First-principles data

Formula & Space group & Method & Mean clamped-ion dielectric constant & Linear CTE α_avg (300 K) [ppm/K] & Grüneisen constant γ at 300 K & Cp (300 K) [J/(mol K)] & S(298.15 K) [J/(mol K)] & n_avg (long-wavelength limit, mean over directions) & measured \\
\hline
Y3GaO6 & R3 & PBEsol & 4.359 & 6.623 & 1.115 & 203.9 & 206.4 & 2.088 & Y3GaO6 (Cmc21): linear thermal expansion coefficient 10.7 10⁻⁶/K (polycrystal, 69.98% dense, 295 to 1273 K, dilatometry) \\
YScV2O8 & I-4m2 & PBEsol & 4.714 & 5.096 & 0.893 & 223.4 & 229.6 & 2.171 & - \\
InGaS2 & Pmn21 & PBEsol & 9.883 & 6.674 & 0.307 & 91.88 & 129.80 & 3.144 & - \\
MgBe3Se4 & P-43m & LDA & 5.798 & 6.611 & 0.788 & 166.88 & 196.48 & 2.408 & - \\
Mg2SnGeO6 & R3 & PBEsol & 3.767 & 7.734 & 1.267 & 186.1 & 155.4 & 1.941 & - \\
zinc-blende AlN & - & PBEsol & 4.638 & 3.082 & 0.774 & 30.58 & 20.60 & 2.154 & electronic permittivity 4.2 (zinc blende); AlN (P63mc): linear thermal expansion coefficient 2.56 10⁻⁶/K (295 K, compiled room-temperature measurements), heat capacity 30.1 J/(mol K) (298 K), standard entropy 20.2 J/(mol K) (298.15 K, evaluated compilation), refractive index 2.15 (infrared) \\
ScAlO3 & R3c & PBEsol & 4.242 & 5.603 & 1.014 & 89.15 & 68.75 & 2.060 & ScAlO3 (Pnma): linear thermal expansion coefficient 9 10⁻⁶/K (283 to 1373 K, high-temperature X-ray powder diffraction) \\
K3TlBr4 & Pm-3m & PBEsol & 3.295 & 38.32 & 1.667 & 208.00 & 410.40 & 1.815 & - \\
AlInV2O8 & C2/m & PBEsol & 4.178 & 5.153 & 0.576 & 214.6 & 203.2 & 2.044 & - \\
SiCO4 & C2221 & PBEsol & 2.780 & 8.827 & 0.645 & 80.22 & 68.64 & 1.667 & - \\
CaNb2O6 & C2/m & PBEsol & 4.292 & 4.952 & 0.623 & 171.27 & 177.84 & 2.072 & CaNb2O6 (Pbcn): heat capacity 171.8 J/(mol K) (298.15 K), standard entropy 167.3 J/(mol K) (298.15 K, low-temperature heat capacity), refractive index 2.07 (along a, alpha index) \\